1. La3Pt2Zn4 [C2/m]: r²SCAN (remark: metallic, and in good metals electrons carry most of the heat) bulk over shear modulus 4.20, longitudinal sound speed 3.34 km/s, transverse sound speed 1.42 km/s, mean sound speed 1.61 km/s, Debye temperature 169 K, minimum lattice thermal conductivity 0.43 W/(m K)
2. ScVRh4Ga2 [P4/mmm]: r²SCAN resistivity times mean free path along worst axis 21.7 ×10⁻¹⁶ Ω m², spin polarisation of current 19 %
3. Ba2Au [Fm-3m]: r²SCAN mean Bader basin volume (Ba) 36.0 Å³, mean Bader basin volume (Au) 52.7 Å³
4. La5Fe2 [C2/c]: r²SCAN states at the Fermi level per eV per atom of its element (La 5d) 0.86, states at the Fermi level per eV per atom of its element (La 4f) 0.097, states at the Fermi level per eV per atom of its element (Fe 3d) 0.96
5. Rh2NbAl [P4/mmm]: r²SCAN shear modulus 114 GPa, Young's modulus 293 GPa
6. Ba3Ir2O7 [I4/mmm]: r²SCAN bulk modulus 140 GPa
7. LaRuSi2 [P21/m]: r²SCAN (remark: without LO-TO splitting) highest zone-center phonon 400 cm-1
8. Rh2O3(II)-type gallium oxide: SevenNet-0 (machine-learned potential) volume 9.8 Å³/atom [observed: Ga2O3 (C2/m): volume 10.44 Å³/atom (273 K, diffraction)]